We ran r²SCAN+rVV10 on the 189Os nuclear gamma resonance (NGR) spectrum of BaF12Os2 (P-1) and found that its osmium isomer shift δIS (rel. to Ir-189 source) is 0.22 mm/s.
When GdAg3Te3 (R-3) is calculated with r²SCAN+rVV10, the convex hull distance ΔE_hull is 1 meV atom⁻¹, the E_coh is 3.68 eV per atom, the density ρ is 7.52 g/cm^3 and the energy of formation including the spin-orbit interaction is -0.632 eV per atom.
When Ca2TaWO6 (P21/c) (at 600 K) is calculated with r²SCAN+U, the upper cut-off frequency enclosing 50% of the integrated spectral thermal conductivity κ(ω) for 100 nm grains is 74 cm-1 and the upper cut-off frequency enclosing 90% of the integrated spectral thermal conductivity κ(ω) for 100 nm grains is 305 cm-1.
When Ir2La3 (P-3m1) is calculated with r²SCAN, the average interband ε₂ between 800 and 2500 nm is 27.
We ran r²SCAN with HSE06 band edges on the interface between VNi3 and c-BN(001) (remark: this method failed its lab check) and found that its n-type Schottky barrier height is 3.84 eV and its p-type Schottky barrier height is 1.94 eV.
We ran r²SCAN+rVV10 with HSE06 band edges on a Nb(110)/SnO2(100) Schottky contact (remark: this method failed a lab check: a barrier's change between two metals on one substrate) and found that its n-type Schottky barrier height is -0.499 eV and its p-type Schottky barrier height is 3.35 eV.
We ran r²SCAN on Y2CoGe4 (Amm2) and found that its K0 is 92 GPa.
When Ba2IrSn4Zn3 (P-4m2) is calculated with r²SCAN, the wavelength of the reflectance dip is 420 nm and the dip reflectance is 44 %.
We ran r²SCAN+rVV10 on BaAuBi3 (Pmn21) and found that its optical reflectivity R at 450 nm is 50 %, its optical reflectivity R at 550 nm is 55 %, its optical reflectivity R at 633 nm is 55 % and its optical reflectivity R at 650 nm is 56 %.
When O4SbSc (Cmmm) (under biaxial strain of -3% in the (010) plane, other dimensions fixed) is calculated with MACE-MPA-0 (machine-learned potential), the strain energy per atom is 40.26 meV atom⁻¹ and the mean in-plane normal stress in the tension-positive convention is -19.12 GPa.
When Ca2O4Ti (Fddd) (at T = 600 K) is calculated with r²SCAN, the upper cut-off frequency enclosing 50% of the integrated spectral thermal conductivity κ(ω) for 100 nm grains is 91 cm-1 and the upper cut-off frequency enclosing 90% of the integrated spectral thermal conductivity κ(ω) for 100 nm grains is 292 cm-1.
We ran r²SCAN on Ga2In2S5Se (C2) and found that its frequency of the lowest Γ-point optical mode (negative values denote imaginary frequencies) is 58.75 cm-1.
We ran r²SCAN+rVV10 on amorphous Al55Si45 oxynitride with 42% N (remark: a learned potential made the glass) and found that its harmonic specific heat at 100 K is 0.203 kJ/(kg K), its harmonic specific heat at 150 K is 0.367 kJ/(kg K), its harmonic specific heat at 200 K is 0.514 kJ/(kg K), its harmonic specific heat at 250 K is 0.639 kJ/(kg K), its harmonic specific heat at 300 K is 0.742 kJ/(kg K) and its harmonic specific heat at 400 K is 0.891 kJ/(kg K).
When C21H48N3NaZn (P1) is calculated with r²SCAN+rVV10, the nearest-neighbour bond length d(C–H) is 1.09 Å, the nearest-neighbour bond length d(C–N) is 1.46 Å, the shortest C–C distance is 1.52 Å, the nearest-neighbour bond length d(Zn–N) is 2.04 Å and the nearest-neighbour bond length d(Na–N) is 2.34 Å.
Experiment gives CdCu2S4Si (Pmn21) an optical gap of 2.52 eV (at an unstated temperature, by diffuse reflectance spectroscopy). When CdCu2S4Si (I-42m) is calculated with GGA-PBEsol, the calculated width of the largest electronic gap close to EF is 1.042 eV and the calculated E_LUMO − E_HOMO is 1.042 eV.
When AsCl6Fr (C2/c) is calculated with r²SCAN+rVV10, the As 4s PDOS per atom integrated over occupied states is 1.4, the occupied As 4s band centre relative to the VBM is -12.20 eV, the As 4p PDOS per atom integrated over occupied states is 2.4, the Cl 3p PDOS per atom integrated over occupied states is 5.3 and the occupied Cl 3p band centre relative to the VBM is -1.55 eV.
When SrNb2Se4 (Pbcm) (temperature: 600, bands: hse06, carriers: holes, doping: 19) is calculated with perturbation theory (r²SCAN), the high-frequency dielectric constant ε∞ used in the AMSET calculation is 11.7.
When hcp Ir (P63/mmc) is calculated with r²SCAN, the shortest Ir–Ir distance is 2.72 Å.
When ordered BSe0.5S0.5 (P21/m) (start: r²SCAN) is calculated with G0W0 from r²SCAN, the lowest direct Eg^QP (G0W0 from r2SCAN) is 4.08 eV and the direct QP gap minus fundamental QP gap (G_0W_0 from r2SCAN) is 0.07 eV.
When Mn2TiW (P4/mmm) is calculated with r²SCAN, the electric field gradient Vzz at Ti is -0.05 ×10²¹ V/m², the EFG asymmetry parameter η at the Ti site is 0.00, the magnitude of CQ(Ti) is 0.289 MHz, the Ti NQR frequency ν_NQR (highest line) is 0.062 MHz, the electric field gradient Vzz at W is 0.64 ×10²¹ V/m² and the EFG asymmetry parameter η at the W site is 0.00.
When Au4BiMn (P4/mmm) is calculated with r²SCAN, the real part of the dielectric constant at a wavelength of 633 nm is -12 and the Im(ε) at 633 nm is 19.
When CsK2ScCl6 (R3) is calculated with r²SCAN+rVV10, the electric field gradient Vzz at Cs is 4.70 ×10²¹ V/m², the EFG asymmetry parameter η at the Cs site is 0.00, the magnitude of CQ(Cs) is 0.390 MHz, the Cs NQR frequency ν_NQR (highest line) is 0.084 MHz, the electric field gradient Vzz at Sc is -0.155 ×10²¹ V/m² and the EFG asymmetry parameter η at the Sc site is 0.00.
We ran r²SCAN + spin-orbit coupling on MgCd2Te3 (Cc) and found that its hole-band spin splitting is 0.00 meV, its valence-band spin-splitting constant is 0.05 eV Å and its conduction-band spin splitting Δc is 0.00 meV.
When positive charge carriers (holes) in ordered Mg0.5Zn0.5Te (P3m1) is calculated with r²SCAN + spin-orbit coupling, the thermopower S with 1e+18 carriers/cm³ at 300 K is 439 μV K⁻¹, the thermopower S with 1e+19 carriers/cm³ at 300 K is 254 μV K⁻¹, the thermopower S with 1e+20 carriers/cm³ at 300 K is 126 μV K⁻¹ and the thermopower S with 1e+21 carriers/cm³ at 300 K is 34 μV K⁻¹.